Computed values

DFT-PBEsol run on PtSe (space group R3m), +2% biaxial strain in the (0001) plane finished: lowest optical phonon at the zone centre (negative if imaginary) = 77.50 cm⁻¹
DFT (r2SCAN) run on yavapaiite-type BaGeP2O8 (11-2) surface finished: surface energy = 0.69 J/m2
hybrid DFT (HSE06) run on PbSO3 (space group P21/m) finished: electronic permittivity = 3.96, refractive index = 1.99, birefringence = 0.038, reflectance below the gap = 0.110, electronic polarisability = 8.74 Å³ per formula unit; vs expt.: refractive index 2.052 (at 589 nm, immersion liquids)
DFT (LDA) run on Ga5ZnSc (space group P4/mmm) finished: density of states within about 0.2 eV of the Fermi level = 0.318 states/eV per atom
DFT (r2SCAN) run on AlZn6Y2 (space group C2/m) finished: states at the Fermi level = 0.43 per eV per atom
HSEsol run on In2Mg5Ba4P8 (space group Fddd) finished: computed least direct gap = 1.19 eV, computed band gap with spin-orbit coupling = 1.18 eV, density = 4.12 g/cm³, energy above competing phases = 56 meV/atom
DD-RSH-CAM run on Mg3Te2Se (space group Cc), Te vacancy, site 4a at 0.39 0.25 0.64 finished: transition level above valence band (+2/0) = 2.22 eV, transition level below conduction band (+2/0) = 1.71 eV, transition level above valence band (0/-1) = 3.40 eV, transition level below conduction band (0/-1) = 0.52 eV, transition level above valence band (-1/-2) = 3.84 eV, transition level below conduction band (-1/-2) = 0.08 eV
r²SCAN+rVV10 run on I4/mcm Hf2Si(101) on I4/mmm VNi3(112) finished: work of separation = 4.30 J/m², shortest distance across = 2.27 Å, contact potential = -1.63 eV
r²SCAN+rVV10 run on non-crystalline Zr19.2Al17O63.8 (remark: a learned potential made the glass) finished: Cahill-Pohl minimum thermal conductivity at 300 K = 1.2 W/(m K), Cahill-Pohl minimum thermal conductivity at high temperature = 1.5 W/(m K), longitudinal speed of sound = 6.79 km/s, transverse speed of sound = 3.53 km/s
HSE06 + spin-orbit coupling run on chalcopyrite GaCuSe2, electrons in the conduction band finished: highest power factor over relaxation time (300 K) = 1.3 ×10¹⁰ W/(m K² s), highest power factor over relaxation time (600 K) = 3.6 ×10¹⁰ W/(m K² s), highest power factor over relaxation time (900 K) = 6.4 ×10¹⁰ W/(m K² s)
DFT (r2SCAN) run on K2CsSbF6 (space group R3) finished: field gradient Vzz (Cs) = 1.85 ×10²¹ V/m², field gradient's asymmetry (Cs) = 0.00, quadrupole coupling size (Cs) = 0.154 MHz, highest NQR line (Cs) = 0.033 MHz, field gradient Vzz (Sb) = -25.1 ×10²¹ V/m², field gradient's asymmetry (Sb) = 0.00
r²SCAN+rVV10 run on Cs4AsBr (space group C2/c) finished: hole mass (at 10° from c) = 4.3 m_e, hole mass (at 10° from the normal to the bc plane) = 7.0 m_e, hole mass (along b) = 9.5 m_e
r²SCAN with HSE06 band edges run on AlPd2Ti2Sb (space group I-42d), point defect Ge_Sb finished: transition level above valence band (0/-1) = 0.09 eV, transition level below conduction band (0/-1) = 0.78 eV
DFT (r2SCAN) run on AlAgSi2O6 (space group C2/c) finished: gap slope with pressure = -36.6 meV/GPa, computed gap slope with log volume = 1.45 eV, computed least direct gap slope with log volume = 1.64 eV, hydrostatic bulk modulus = 39.6 GPa
DFT (r2SCAN) run on CaWO4 (space group I41/a) finished: net magnetic moment = 0.00 μB/atom
Boltzmann equation in r²SCAN+U run on Zn2Mo3O8 (space group P63mc) finished: share of the lattice thermal conductivity that is tunnelling between modes at 300 K by the Boltzmann equation in r2SCAN+U = 3.37 %, ratio of the lattice thermal conductivity in r2SCAN+U at 300 K in the best direction to that in the worst = 1.6, lattice thermal conductivity in r2SCAN+U at 300 K in the worst direction = 7.12 W/(m K), mean width of the phonons, as a share of their frequency, in r2SCAN+U at 300 K = 1.3 %, mean lattice thermal conductivity at 300 K by the Boltzmann equation in r2SCAN+U = 9.95 W/(m K)
r²SCAN+rVV10 run on HgBa2Se3 (space group Pnma), temperature: 300 finished: lattice thermal conductivity in its best direction at 300 K by the Boltzmann equation in r2SCAN = 1.22 W/(m K), mean lattice thermal conductivity with one isotope of each element at 300 K by the Boltzmann equation in r2SCAN = 0.96 W/(m K), share of the heat-carrying phonons' scattering that is by four-phonon collisions at 300 K by the Boltzmann equation in r2SCAN = 8.1 %, free path beyond which half of the heat is carried at 300 K by the Boltzmann equation in r2SCAN = 23.4 nm, lattice thermal conductivity along a at 300 K by the Boltzmann equation in r2SCAN = 0.89 W/(m K), lattice thermal conductivity along b at 300 K by the Boltzmann equation in r2SCAN = 1.22 W/(m K)
DFT (r2SCAN) run on ReBa2KN4 (space group P21) finished: shear modulus = 18.2 GPa, Young's modulus = 49.0 GPa, Poisson ratio = 0.34, density = 5.78 g/cm³, hydrostatic bulk modulus = 49.7 GPa, universal anisotropy index = 2.1
DFT (r2SCAN) run on In4CdMgS8 (space group R3m) finished: energy above hull = 10 meV/atom, cohesive energy = 3.49 eV/atom, density = 4.44 g/cm³
r²SCAN with HSE06 band edges run on double perovskite TaInBa2O6, point defect Co_Ta, in the growth that favours it most finished: formation energy with Fermi level at valence band top (charge -3) = 8.82 eV, formation energy with Fermi level at valence band top (charge -4) = 14.51 eV
DFT (r2SCAN) run on Eu2ThH8 (space group Immm) finished: formation energy = -0.65 eV/atom
DFT (r2SCAN) run on GaTi2 (space group Cmcm) finished: nearest neighbours (Ti–Ga) = 2.71 Å
HSE06 + spin-orbit coupling run on Cd0.25Mg0.75S0.625Se0.375/In0.5Ga0.5As on InP(110) (remark: this method failed a lab check: barrier for electrons) finished: electron barrier from the first layer into the second = -0.661 eV
DFT (r2SCAN) run on Ir7Hf4Ge6 (space group Im-3m) finished: elastic constant (C11) = 348 GPa, elastic constant (C12) = 159 GPa, elastic constant (C44) = 111 GPa